DFT results

r²SCAN predicts that LaSiO in No. 166 has a volume of 20.2 Å³/atom.
r2SCAN+rVV10 gives RbK3Zn4Cl12 in R32 an energy above hull of 123 meV/atom, a cohesive energy of 2.99 eV/atom and a density of 2.14 g/cm³.
PET-OMAD-S (machine-learned potential) gives HfRh2Al5 in Cm a lowest optical phonon at the zone centre (negative if imaginary) of 51.06 cm⁻¹.
r²SCAN predicts that Cs2AmF8 in No. 139 has a magnetisation of 0.13 T.
r2SCAN with HSE06 band edges predicts that substitutional fluorine on the oxygen site in 2H-barium nickelate (remark: further charges may be stable) has an emission width at 300 K (hole capture at charge 0) of 0.56 eV.
r2SCAN+rVV10 predicts that C12H34Cl2N4O2P2Pt in No. 2 has a formation energy of -0.34 eV/atom.
r2SCAN+U gives Mg3Mn3(AsO4)4 in P21/c an electron density of states mass of 0.43 m_e, an effective density of conduction states at 300 K of 7.2e+18 per cm³, a distance to the next conduction band of its spin of 0.61 eV, a hole density of states mass of 19 m_e, an effective density of valence states at 300 K of 2e+21 per cm³ and a distance to the next valence band of its spin of 0.00 eV.
r2SCAN+U+rVV10 predicts that KZnCrCl6 in No. 163 has a field gradient Vzz (K) of -1.41 ×10²¹ V/m², a field gradient's asymmetry (K) of 0.00, a quadrupole coupling size (K) of 2.05 MHz, a highest NQR line (K) of 1.03 MHz, a field gradient Vzz (Zn) of 0.42 ×10²¹ V/m² and a field gradient's asymmetry (Zn) of 0.00.
r2SCAN with HSE06 band edges gives the oxygen vacancy in barium trimolybdate in No. 14 (4e position (0.11, 0.61, 0.66), grown under conditions most conducive to this defect) (remark: further charges may be stable) a formation energy with Fermi level at valence band top (charge +2) of -4.02 eV and a formation energy with Fermi level at valence band top (charge +1) of -1.15 eV.
HSE predicts that the complex formed by an interstitial fluorine atom and substitutional lutetium on the hafnium site in baddeleyite-type hafnia (remark: Lu_Hf–F_i(+1) can rearrange into a lower defect; the host may rearrange around Lu_Hf–F_i(+1); a lower state of Lu_Hf–F_i(+1) may be missing; Lu_Hf–F_i can rearrange into a lower defect; shallow levels aren't counted) has a highest stable charge of 1 e.
r²SCAN gives CoAl(BO3)2 in No. 148 an electronic permittivity by r2SCAN of 4.40.
r2SCAN+U gives the La–Ti antisite pair in orthorhombic lanthanum titanium trioxide (charge: 0) an energy to exchange two nearby atoms of 4.20 eV.
r2SCANh gives fluorite-type lutetium dihydride a volume of 10.4 Å³/atom. When it is measured, the volume is 10.62 Å³/atom (diffraction).
r²SCAN predicts that La3Ni2Zn7 in No. 166 has a unscreened plasma energy of free electrons of 3.35 eV, a least unscreened plasma energy over polarisations of 3.00 eV, a lowest plasmon of 12.31 eV, a plasmonic quality −ε1/ε2 at 633 nm of 0.24, a sunlight absorbed by an opaque piece of 35 % and a daylight through a 10 nm film of 20 %.
r2SCAN+rVV10 predicts that CsTb2Ag3Se5 in No. 63 has a shear modulus of 23.4 GPa, a Young's modulus of 60.5 GPa, a Poisson ratio of 0.29, a density of 6.78 g/cm³, a hydrostatic bulk modulus of 48.9 GPa and a universal anisotropy index of 0.31.
HSE gives Mn on Ga's site next to interstitial F in wurtzite GaN in P63mc (remark: Mn_Ga–F_i can rearrange into a lower defect; F_i can rearrange into a lower defect) a binding energy (positive if they attract) (Fermi level at the valence band's top) of 0.07 eV, a binding energy (positive if they attract) (Fermi level at mid-gap) of 1.12 eV, a binding energy (positive if they attract) (Fermi level at the conduction band's bottom) of -0.26 eV and a binding energy (positive if they attract) (between neutral defects) of 1.53 eV.